Simulation summary

crystal & space group & case & method & result & expt. \\
\hline
potassium copper fluoride K$_{7}$CuF$_{9}$ & P4/mmm & - & r2SCAN & net magnetic moment μ 0.00 μB/atom & - \\
AlCu intermetallic & R$\bar{3}$m & - & PBEsol & volume per atom 13.3 Å^3/atom & AlCu (C2/m): volume = 14.03 Å³/atom (diffraction) \\
Li2IBr & P3m1 & - & r²SCAN+D4 & formation energy -1.51 eV atom⁻¹ & - \\
Mn$_{3}$Ru$_{3}$BAs$_{2}$ & P$\bar{6}$2m & - & r2SCAN & mass per unit volume 8.84 g/cm^3; E$_{hull}$ (compound itself excluded from the hull) 250 meV atom⁻¹; atomization energy per atom 4.64 eV atom⁻¹; electronic DOS g(E$_{F}$) 0.64 per eV per atom & - \\
lithium iron aluminum oxide Li$_{5}$Fe$_{2}$Al$_{3}$O$_{10}$ & C2/m & - & r²SCAN+U & volume per atom 8.5 Å^3/atom & - \\
SiC & P3m1 & -1% [1$\bar{1}$00] uniaxial strain & PET-OMAD-S (machine-learned potential) & volume per atom 10.6 Å^3/atom & unstrained SiC (R3m): volume = 10.35 Å³/atom (diffraction) \\
Sr$_{4}$H$_{4}$BrCl$_{3}$ & I4mm & - & PET-OMAD-S (machine-learned potential) & volume per atom 19.3 Å^3/atom & - \\
Th$_{3}$In$_{5}$ intermetallic & Cmcm & - & r2SCAN & volume per atom 27.8 Å^3/atom & - \\
Ti$_{2}$PoO$_{6}$ & P$\bar{3}$1m & - & r2SCAN & high-frequency dielectric constant 7.09; min ω$_{opt}$(Γ) -8 cm^-1; frequency of the highest optical mode at the Γ point (LO–TO splitting included) 723 cm^-1 & - \\
Nd2Rh2AuSi3 & Amm2 & - & r2SCAN & mass per unit volume 8.58 g/cm^3; E$_{hull}$ (compound itself excluded from the hull) -1 meV atom⁻¹; electronic DOS g(E$_{F}$) 0.42 per eV per atom & - \\
HfWNb2N4 & P-6m2 & - & PBEsol & formation energy -1.12 eV atom⁻¹ & - \\
rubidium cadmium antimonide Rb$_{4}$CdSb$_{2}$ & R$\bar{3}$m & - & r²SCAN with spin-orbit coupling & signed inversion gap at the r2SCAN level (positive if normal, negative if inverted) 1.03 eV & - \\